As measured, TiO2 (anatase, I41/amd) has a smallest direct gap of 3.5 eV. LDA gives pyrite titanium dioxide a theoretical smallest direct gap of 1.740 eV.
MS1 predicts that magnesium gallate (R3m, rhombohedral) has a theoretical smallest direct gap of 2.923 eV.
HSE06+D3(BJ) gives Ga6Se5S (P3m1, trigonal) (at 1.5 GPa) a theoretical smallest direct gap of 1.863 eV.
rVV10 predicts that C20H10N2 (P-1, triclinic) (at 6 GPa) (remark: doubtful: the cell isn't fully relaxed) has a theoretical smallest direct gap of 0.558 eV.
HSE06 predicts that Be2SnGeAs4 (I-4, tetragonal) (-1% biaxial strain in the (001) plane) has a theoretical smallest direct gap of 1.605 eV, an energy relative to the unstrained cell of 1.860 meV/atom and a mean in-plane stress, positive in tension of -1.442 GPa.
LDA predicts that HfSnO4 (Cmmm, orthorhombic) (at 7.5 GPa) has a theoretical smallest direct gap of 2.700 eV.
HSE06 predicts that Ba2MgAs2 (Cmc21, orthorhombic) has a theoretical smallest direct gap of 1.539 eV.
mBEEF gives Ca4SnSiO8 (Cmmm) (on the lattice of Ca4SiGeO8) a theoretical smallest direct gap of 5.116 eV.
LDA predicts that C22H12N2O2S (P-1, triclinic) (at 4 GPa) has a theoretical smallest direct gap of 0.553 eV.
HSE06 gives tetragonal scheelite lutetium niobate (+0.5% biaxial strain in the (001) plane) a theoretical smallest direct gap of 5.438 eV.
HSE06+D3(BJ) gives CaSbSe3 (R-3) (on the lattice of CaSbS3) a theoretical smallest direct gap of 2.037 eV.
evGW@r2SCAN predicts that CsInS2 (C2/c, monoclinic) (on the lattice of CsGaS2) has a theoretical smallest direct gap of 4.774 eV.
Measurements on unstrained C24H56BiI9N4 (P-1) find an optical gap of 1.58 eV (absorption onset). HSE06 gives C24H56BiI9N4 (P-1, triclinic) (+1.5% uniaxial strain along [010]) a theoretical smallest direct gap of 2.908 eV, a hole mass (harmonic mean over directions) of 2.878 m_e and an energy relative to the unstrained cell of 0.088 meV/atom.
HSE06+D3 gives a sheet of Y2CI2 (P-3m1) (1 layer) a theoretical smallest direct gap of 1.639 eV and a hole mass (harmonic mean over directions) of 0.342 m_e.
LDA gives In2GaAlAs4 (P-4m2, tetragonal) a theoretical smallest direct gap of 0.280 eV.
HSE06+D3 gives HfSe2I2 (P-1, triclinic) a theoretical smallest direct gap of 2.138 eV.
rVV10 predicts that C10H14O4Pt (P-1, triclinic) has a theoretical smallest direct gap of 2.347 eV.
Experiment gives AlAs (F-43m) a smallest direct gap of 3.13 eV (Γ point). HSE06 predicts that aluminum arsenide (P4/nmm, tetragonal) has a theoretical smallest direct gap of 0.716 eV.
HSE06 predicts that LuAgO2 (P63/mmc, hexagonal) (+2.25% shear strain between [0001] and [1-100]) has a theoretical smallest direct gap of 4.003 eV, an energy relative to the unstrained cell of 0.299 meV/atom and a shear stress of 0.255 GPa.
In experiments on BaAlBO3F2 (P-62c), the optical gap is 7.52 eV (UV absorption edge). RS-DDH predicts that BaAlBO3F2 (P63/m, hexagonal) has a theoretical smallest direct gap of 10.14 eV.
optB88-vdW gives MgMoN2 (P63/mmc, hexagonal) (-4.5% biaxial strain in the (10-10) plane, other dimensions held) a theoretical smallest direct gap of 1.346 eV.
HSE06 predicts that lanthanum tantalate(110) (Cmc21, orthorhombic) (11.4 Å film) has a theoretical smallest direct gap of 5.629 eV.
HSE06 predicts that Ca4Al2Ge2AsP (Pm, monoclinic) has a theoretical smallest direct gap of 0.459 eV and a median energy of the optical transitions of 3.577 eV.
Experimentally, unstrained GaN (F-43m) has a band gap of 3.28 eV. PBEsol gives cubic gallium nitride (+1% biaxial strain in the (110) plane) a theoretical smallest direct gap of 1.558 eV.
evGW@r2SCAN predicts that CaC2 (P42/mnm) has a theoretical smallest direct gap of 5.567 eV.
DD-RSH-CAM predicts that orthorhombic ZnSiN2 (Pna21) has a theoretical smallest direct gap of 5.888 eV and a median energy of the optical transitions of 11.41 eV.
RS-DDH gives MgSc2GeN4 (I-42m, tetragonal) (on the lattice of MgSc2SiN4) a theoretical smallest direct gap of 4.647 eV.
r2SCAN predicts that Rb3HCl2 (P-3m1, trigonal) has a theoretical smallest direct gap of 4.223 eV.
As measured, BeTe (F-43m) has a smallest direct gap of 4.1 eV (zinc blende, 300 K, optical reflection). HSE06 gives beryllium telluride (F-43m, cubic) a theoretical smallest direct gap of 4.469 eV and a hole mass (harmonic mean over directions) of 0.275 m_e.
mBJ gives GaAsO4 (I-4) (on the lattice of AlAsO4) a theoretical smallest direct gap of 6.753 eV.
revTPSS predicts that Ca2ZrTiO6 (P4/mmm, tetragonal) has a theoretical smallest direct gap of 2.088 eV.
r2SCAN+rVV10 predicts that K2Cd2OSe2 (C2/m, monoclinic) (-1.5% biaxial strain in the (010) plane) has a theoretical smallest direct gap of 1.917 eV.